Computed values

compound & space group & measured & method & incompressibility [GPa] \\
\hline
TlAu3S2 & Ima2 & - & r2SCAN & 34 \\
tetragonal Au-Pt-Sn compound AuPt$_2$Sn & P4/mmm & - & PET-OMat-S (machine-learned potential) & 155 \\
tetragonal terbium tetraboride (TbB$_4$) & P4/mbm & bulk modulus 176.1 GPa (powder, 295 K, diamond-cell XRD to 10 GPa) & r2SCAN+D3 & 190 \\
orthorhombic lead calcium oxide Pb$_3$CaO$_4$ & Cmmm & - & MACE-MPA-0 (machine-learned potential) & 94 \\
La4BiSb2Te & P2/m & - & r2SCAN+rVV10 & 58 \\
monoclinic KSmP$_2$S$_6$ & P2$_1$ & - & r2SCAN & 22 \\
rhombohedral Th$_2$CN & R$\bar{3}$m & - & r2SCAN & 170 \\
tetragonal Ca-Cu-Ga-Al compound Ca$_2$Cu$_3$Ga$_4$Al & P$\bar{4}$m2 & - & r2SCAN & 78 \\
orthorhombic C$_7$H$_7$CuINO & P2$_1$2$_1$2$_1$ & - & r2SCAN+rVV10 & 12 \\
tetragonal niobium nitride Nb$_4$N$_5$ & I4/m & - & r2SCAN & 290 \\
trigonal lanthanum rhodium selenide LaRhSe & P3m1 & - & r2SCAN & 108 \\
Y8PdCu2 & C2/m & - & r2SCAN & 53 \\